Simulation summary

[RPA@r2SCAN] tetragonal indium monotelluride: E_form = -0.4 eV/atom; vs expt.: formation enthalpy -71.2 kJ/mol (298.15 K, direct synthesis in a calorimetric bomb)
[r²SCAN] Ti₈C₅ (R3̄m, no. 166): volume = 12 Å³ per atom
[r²SCAN] VPt (P4/mmm, no. 123), at 300 kelvin (remark: metallic, and in good metals electrons carry most of the heat; the lattice part leaves out scattering by electrons, so may be too high): electronic part of the thermal conductivity at 300 K derived from the electrical resistivity via the W–F law = 56 W m-1 K-1, κ_L along a = 25 W m-1 K-1, κ_L along b = 25 W m-1 K-1, lattice thermal conductivity along [001] = 9.0 W m-1 K-1
[r2SCAN+rVV10] NiZr₂Se₆ (C2/m, no. 12): plasma energy = 2.16 eV, RMS Fermi velocity = 3.12 ×10⁵ m/s, ρ·λ = 35.4 ×10⁻¹⁶ Ω m², lowest plasma frequency ω_p = 0.39 eV, Drude plasma energy (maximum over directions) = 2.86 eV, figure of merit ρλ along the optimal transport axis = 20.6 ×10⁻¹⁶ Ω m²
[r2SCAN+SOC] LuZn₂ (P6/mmm, no. 191): near-Fermi-level density of states (DOS, window half-width ≈ 0.2 eV) = 0.487 states/eV per atom, average Fermi velocity = 6.779 10⁵ m/s
[r2SCAN with HSE06 band edges] low-temperature Ru₂Ge₃, Si replacing Ge, defect on 8d at 0.17, 0.07, 0.59, under the growth conditions where it forms most easily: defect formation enthalpy with the Fermi energy at midgap = 0.04 eV
[PBEsol] WAg₂Cu (I4/mmm, no. 139) (remark: without LO-TO splitting): highest-frequency Γ mode without LO–TO splitting = 200 cm^-1
[r²SCAN] Y₃AlGe₃ (Cmcm, no. 63): number of 4p electrons per germanium atom in filled states = 3.0, occupied Ge 4p band center relative to the Fermi level = -2.82 eV
[r²SCAN] SrCuH₃ (Cmc2₁, no. 36): average Bader volume of Sr = 19.3 Å³, average Bader volume of Cu = 15.9 Å³, average Bader volume of H = 8.8 Å³
[r²SCAN] CuMgPu₂O₈ (Cmmm, no. 65) (remark: has imaginary modes; without LO-TO splitting): highest-frequency Γ mode without LO–TO splitting = 698 cm^-1
[r²SCAN] Sc5Ge3 (P63/mcm): abs. cross section per particle volume (small sphere in water, 400–700 nm) = 15 μm²/μm³, abs. cross section per particle volume (small sphere in water, 700–1350 nm) = 4.2 μm²/μm³
[r2SCAN+U+rVV10] CsRb2MoCl8 (P2/m): volume = 29 Å³ per atom
[r2SCAN+rVV10] CsCl-type TmTl(110) covered by monoclinic MoO₂(101̄): work of interfacial separation = 2.45 J m-2, shortest nearest-neighbor distance across the interface = 2.05 angstrom, contact potential V_c = 0.95 eV
[r2SCANh] KNa₃WO₅ (C2/m, no. 12): calculated minimum direct energy gap = 5.19 eV, mass density = 4.25 g cm⁻³, E_compound − E_competing phases = -1 meV atom⁻¹
[r²SCAN] LaMg4Co (Pmma): ρλ figure of merit along the worst transport axis = 29.1 ×10⁻¹⁶ Ω m²
[r²SCAN] Ga₂MoN₄ (R3̄, no. 148): calculated minimum direct energy gap = 2.16 eV
[r²SCAN] TbMoO₄Cl (C2/m, no. 12), at 300 kelvin: phonon frequency below which 50% of the heat is carried for a grain size of 100 nm = 50 cm^-1, phonon frequency below which 90% of the heat is carried for a grain size of 100 nm = 223 cm^-1
[r2SCAN+rVV10 shifted to the HSE06 gap] RbLaMgSe₃ (Cmcm, no. 63): photon energy at which the direct absorption coefficient reaches 1 μm⁻¹ = 3.51 eV, calculated absorption onset relative to the band gap = 0.16 eV, photon energy at which the direct absorption coefficient reaches 10 μm⁻¹ = 3.85 eV, absorption coefficient at 589 nm from direct transitions = 0.00 per μm, ideal solar cell efficiency η (thickness L = 0.5 μm, direct absorption) = 1.2 %
[PBEsol+SOC] KLiMnCl6 (P312): net magnetic moment μ = 0.3 Bohr magnetons per atom
[PBEsol] Li2BaSiO4 (I-42m) (remark: without LO-TO splitting): highest-frequency Γ mode without LO–TO splitting = 842 cm^-1
[r2SCAN+U] ZnMn₂O₆ (P3̄1m, no. 162): m(Mn) = 2.56 Bohr magnetons, m(O) = -0.30 Bohr magnetons
[PBEsol] TaTiNb4Si4 (P4/m): wavenumber of the lowest-lying optical phonon at the Brillouin zone centre (negative if imaginary) = 113.4 cm^-1
[r²SCAN] Zn3(VO)2(PO4)4 (Fmm2): energy offset between the first and second valence bands = 0.07 eV
[r2SCAN+rVV10 with HSE06 band edges] MgGa2Se2S2 (R-3m), Al on Mg's site, in the growth that favours it most: formation energy at the VBM for charge state +1 = -1.78 eV, formation energy at the VBM for charge state 0 = 0.57 eV, formation energy at the VBM for charge state -1 = 3.57 eV